DFT results

compound, space group, system, functional, remark, result, measured
Al1 Ba2 O6 Ru1, Fm-3m, [110]–[001] shear strain: +4.5%, HSE06, not the ground state, theoretical energy gap 1.86 eV, -
Ca1 H6 Os1 Sr1, F-43m, -, MGGAC, -, me* 0.77 m₀, -
film of tetragonal SnO2 (101) on orthorhombic MgTi2O5 (001), -, -, r2SCAN+rVV10, -, work of separation (WoS) 1.75 J/m²; smallest cross-interface atomic separation 1.97 Å; interfacial dipole 0.739 eV, -
V5CrFe2, I4/mmm, -, r2SCAN, -, ρλ along the worst axis 12.6 ×10⁻¹⁶ Ω m²; degree of spin polarization of the current -24 %, -
α-lithium nitride, -, -, PBE+D3, -, lattice parameter a 3.554 Å; lattice constant c 3.776 Å, "a = 3.665, c = 3.89 Å (Li3N type, hP4)"
C1 N4 Si2, Aea2, substitutional B impurity at the Si site, HSE06, further charges may be stable, zero-phonon line energy E_ZPL for capture of an electron by the defect with charge 0 4.72 eV, -
Mg4 Pt3 Zn1, I4/mmm, -, r2SCAN, -, occupation n_5d per Pt atom 9.4; centre of gravity of the occupied Pt 5d states with respect to the Fermi energy -3.41 eV; occupation n_3d per Zn atom 10; centre of gravity of the occupied Zn 3d states with respect to the Fermi energy -7.73 eV, -
Y2ScMg, P4/mmm, -, r2SCAN, -, unscreened free-carrier plasma energy ħω_p 2.37 eV; lowest unscreened intraband plasma energy over electric-field directions 2.13 eV; lowest plasmon energy ħω_pl 11.91 eV; percentage of solar radiation absorbed by an opaque slab 44 %; daylight transmittance of a 10 nm film 30 %; energy width ΔE of the hyperbolic window 0.00 eV, -
Ti2SiO6, I-4, -, r2SCAN, -, net magnetic moment μ 0.00 Bohr magnetons per atom, -
C5H3Cl2HgI2N, C2/c, -, r2SCAN, -, r2SCAN band gap before spin-orbit correction 2.46 eV, -
lithium manganese hydroxysulfate, P2_1/c, -, r2SCAN+U, -, modulus of elasticity in shear 28.4 GPa; Young's modulus E 71.7 GPa; Poisson's ratio 0.26; calculated density 3.04 g/cm^3; hydrostatic bulk modulus 44.8 GPa; universal elastic anisotropy index 0.86, -
Mn1 Sc1 Zn17, R3m, -, r2SCAN, -, ωp 4.01 eV; Fermi-surface rms average of vF 6.09 ×10⁵ m/s; interconnect figure of merit ρλ 20.1 ×10⁻¹⁶ Ω m²; minimum plasma frequency 3.83 eV; maximum plasma frequency 4.35 eV; product of bulk resistivity and mean free path (ρ0λ) along the optimal axis 17.7 ×10⁻¹⁶ Ω m², -
wilkmanite (Ni3Se4), C2/m, -, HSE06, -, theoretical energy gap 0.00 eV, "band gap 0 eV (metallic, no gap)"
Al4 As3 In2 N3, P3m1, -, r2SCAN+D3(BJ), -, theoretical energy gap 0.00 eV, -
Ga1 Ge1 Y2, P2_1/m, -, r2SCAN, -, elastic modulus c11 166 GPa; elastic modulus c12 32.3 GPa; elastic modulus c13 43.7 GPa; elastic modulus c22 162 GPa; elastic modulus c23 48.5 GPa; elastic modulus c33 141 GPa, -
Ca2 Cl1 O4 V1, Pbcm, vanadium vacancy defect, HSE06, further charges may be stable, E(+/2+) - E_VBM 1.05 eV; E_CBM - E(+/2+) 3.88 eV; E(0/+) - E_VBM 2.31 eV; E_CBM - E(0/+) 2.62 eV; E(-/0) - E_VBM 2.89 eV; E_CBM - E(-/0) 2.04 eV, -
C1 N2 O1 Y4, I4/mmm, -, r2SCAN, -, principal EFG component Vzz at the C site -0.72 ×10²¹ V/m²; C quadrupolar asymmetry parameter ηQ 0.00; principal EFG component Vzz at the O site 0.31 ×10²¹ V/m²; O quadrupolar asymmetry parameter ηQ 0.00; magnitude of the O quadrupole coupling constant 0.194 MHz; position of the highest-frequency peak in the oxygen NQR spectrum 0.058 MHz, -
YAg3P2S8, C2/c, "(110) surface, ending in AgS over Ag and S", r2SCAN, -, surface energy 0.32 J/m², -
Ge3 Ir2, R-3c, -, r2SCAN, -, real part of the dielectric function at 633 nm 10; imaginary part of the dielectric constant at a wavelength of 633 nm 17, -
Y2P4O13, C2221, electrons, r2SCAN+SOC, -, Seebeck coefficient at 300 K and a carrier concentration of 1e+18 cm⁻³ -419 μV/K; Seebeck coefficient at 300 K and a carrier concentration of 1e+19 cm⁻³ -227 μV/K; Seebeck coefficient at 300 K and a carrier concentration of 1e+20 cm⁻³ -78 μV/K, -
Fe2 Ge1 Si1, P4/mmm, -, r2SCAN, -, incompressibility 236 GPa, -
Ba1 Fe1 N2, C2/c, temperature: 300, "Boltzmann equation in PET-OMat, on a structure that the potential relaxed and DFT didn't", -, "average κL at 300 K (MLIP, BTE) 3.62 W/(m·K); κL along the highest-κL direction (BTE, MLIP, 300 K) 8.14 W/(m·K); smallest principal value of the MLIP-based BTE lattice thermal conductivity tensor at 300 K 1.13 W/(m·K); anisotropy factor κ_lat(max)/κ_lat(min) at T = 300 K from the BTE with MLIP force constants 7.23; mean lattice contribution to the thermal conductivity at 300 K with all elements monoisotopic (Boltzmann equation, machine-learnt potential) 3.63 W/(m·K); average phonon linewidth as a percentage of frequency at 300 K from a BTE calculation with a machine learning potential (MLP) 3.31 %", -
Ag1 K2 S4 V1, Fddd, -, BEEF-vdW, -, atomic volume 27.9 Å^3/atom, volume 26.18 Å³/atom (diffraction)
LaY5Ag6, Cmmm, -, r2SCAN, -, incompressibility 69 GPa, -